DFT (PBE) predicts that hexagonal rubidium hexafluorotantalate(V) (RbTaF6) [P6_3/mmc] has a density of 2.90 g cm⁻³, a formation energy with respect to competing phases of -69 meV per atom and a crystal binding energy relative to isolated atoms of 5.27 eV atom⁻¹.
r2SCAN+rVV10 gives Cs3SeS2 [P-62m] a density of 3.74 g cm⁻³, a formation energy with respect to competing phases of 23 meV per atom and a crystal binding energy relative to isolated atoms of 3.01 eV atom⁻¹.
r2SCAN+rVV10 predicts that orthorhombic Ag2SrGeS4 [I222] has a V/N of 22.1 Å^3/atom.
r2SCAN+rVV10 predicts that trigonal RuLi2Te2 [P-3m1] has a V/N of 20.0 Å^3/atom.
DFT (PBEsol) predicts that Ti2NbCN2 [I4/mmm] has a B_0 of 304 GPa.
DFT (r2SCAN) gives hexagonal Nb3NaO6 [P6_322] a highest magnetic moment on any atom of 0.22 μB, a μ_0M_s of 0.00 T and an E(lowest non-FM order) − E(FM) of -48 meV per magnetic atom.
Measurements on Cs2SnCl6 (Fm-3m) find a refractive index of 1.672 (powder, at 589 nm, grain immersion in white light). an independent-particle absorption spectrum (r2SCAN+rVV10, shifted to HSE06's gap) predicts that vacancy-ordered double perovskite cesium hexachlorostannate(IV) has a Δn at 589 nm of 0.000, a refractive index at 589 nm of 1.77 and a calculated offset of the absorption edge above E_g of 0.36 eV.
HSE06 defect energies in mass action predicts that GaSe:Cd (30% InSe, [Cd] = 10^16.25 cm⁻³, growth temperature 460 °C, anion share 1) has a log10 of the hole concentration in cm⁻³ of 15.61, a log10 of the compensating charge concentration in cm⁻³ of 12.64 and a chemical-potential supersaturation of 0.326 eV.